Task: estimate the GFN1-xTB (tight binding) result for w-InN (+3% (0001) biaxial strain).
Answer: mean atomic volume 18 A^3/atom
When unstrained InN (P63mc) is measured, the volume is 15.39 Å³/atom (diffraction).

Task: estimate the r2SCAN+rVV10 result for rhombohedral Mn3GeSeS3 (No. 160).
Answer: mean atomic volume 18 A^3/atom

Q: What does r2SCAN+U give for orthorhombic CuMn2F6 (No. 36)?
A: The mean atomic volume is 13 A^3/atom.

Q: What does r²SCAN give for cubic NaSrCoH6 (No. 216)?
A: The mean atomic volume is 10 A^3/atom.

Q: What does r²SCAN give for YCoH3 (Pm-3m)?
A: The mean atomic volume is 9 A^3/atom.

Task: estimate the r2SCAN+U result for tetragonal CaCoO2 (No. 113).
Answer: mean atomic volume 13 A^3/atom

Q: What does PBE give for antifluorite Li2O (+1% (001) biaxial strain)?
A: The mean atomic volume is 9 A^3/atom.
Measurements on unstrained Li2O (Fm-3m) find a volume of 8.22 Å³/atom (diffraction).

Q: What does r2SCAN+rVV10 give for NiMnO2 (R-3m)?
A: The mean atomic volume is 10 A^3/atom.

Q: What does PBEsol give for trigonal Ga2AlP2As (No. 156)?
A: The mean atomic volume is 21 A^3/atom.

Task: estimate the r²SCAN result for NiMnO(SO4) (Imma).
Answer: mean atomic volume 12 A^3/atom

Task: estimate the r²SCAN result for NaUN2 (P63/mmc).
Answer: mean atomic volume 15 A^3/atom

Task: estimate the r2SCANh result for monoclinic AgCuSiS3 (No. 9).
Answer: mean atomic volume 19 A^3/atom